First-principles data

formula; symmetry; case; method; remark; average volume per atom [A^3/atom]; experiment
Y4ScIn2; R-3m; -; DFT-r2SCAN; -; 29; -
cubic Ba4CaCu3O9; #223; -; DFT-r2SCAN; -; 15; -
monoclinic Sr2LaTaO6; #12; -; DFT-r2SCAN; -; 15; -
orthorhombic ordered CoSeI0.5Cl0.5; #25; -; r2SCAN+rVV10; -; 21; -
monoclinic Ca2MgMoO6; #12; -; DFT-r2SCAN; -; 12; -
hexagonal Mg2Ga; #190; -; DFT-r2SCAN; -; 20; volume 20.15 Å³/atom (diffraction)
monoclinic lanthanum tantalate; #15; -; r2SCAN+rVV10; -; 14; LaTaO4 (Cmc21): volume 13.63 Å³/atom (diffraction)
orthorhombic ordered In0.2Ga0.4Al0.4P; #44; -; DFT-PBEsol; doubtful: it relaxed to a cell whose proportions differ from the given one's by over 8%; 21; -
SrLaYAg; P4mm; -; optPBE-vdW; -; 33; -
monoclinic ruthenium tetroxide; #15; under 6 GPa; DFT (LDA); -; 11; -
tetragonal Hf2ZrRh; #123; -0.8% strain applied along the [110] axis; DFT-PBEsol; -; 19; -
tetragonal ordered Hf0.25Zr0.75O2; #121; -; PBE0; -; 11; -
monoclinic ordered Hg0.25Zn0.75S; #8; under 2 GPa; DFT (LDA); -; 20; -
10H-silicon carbide; #156; under 12 GPa; DFT-r2SCAN; -; 10; SiC (P3m1) at ambient pressure: volume 10.34 Å³/atom (diffraction)
cubic HfNb3C4; #221; -; DFT-r2SCAN; -; 12; -
tetragonal Hf2WSi2; #127; -; DFT-r2SCAN; -; 16; -